DFT results

[r2SCAN meta-GGA] RuRh3In4 (P4/mmm, tetragonal): bare Drude plasma energy = 4.07 eV, minimum unscreened ħω_p over polarizations = 3.99 eV, lowest bulk plasmon energy = 12.86 eV, solar absorptivity of the opaque material = 46 %, daylight transmittance of a 10 nm film = 29 %, hyperbolic window width = 0.00 eV
[r2SCAN meta-GGA] LaRh2Ga (Pmmn, orthorhombic): bare Drude plasma energy = 3.97 eV, minimum unscreened ħω_p over polarizations = 2.73 eV, lowest bulk plasmon energy = 11.29 eV, quasi-static Q_LSPR (−ε_1/ε_2) at 633 nm = 0.01, solar absorptivity of the opaque material = 43 %, daylight transmittance of a 10 nm film = 21 %
[r2SCAN meta-GGA] Pd8Bi2P (Immm, orthorhombic): bare Drude plasma energy = 4.18 eV, minimum unscreened ħω_p over polarizations = 2.56 eV, lowest bulk plasmon energy = 19.00 eV, quasi-static Q_LSPR (−ε_1/ε_2) at 633 nm = 0.25, solar absorptivity of the opaque material = 41 %, daylight transmittance of a 10 nm film = 27 %
[r2SCAN meta-GGA] orthorhombic platinum silicide: bare Drude plasma energy = 4.86 eV, minimum unscreened ħω_p over polarizations = 4.57 eV, lowest bulk plasmon energy = 20.63 eV, solar absorptivity of the opaque material = 52 %, daylight transmittance of a 10 nm film = 32 %, hyperbolic window width = 0.00 eV; vs experiment: PtSi (Pnma): plasma energy = 3.69 eV (film, IR ellipsometry)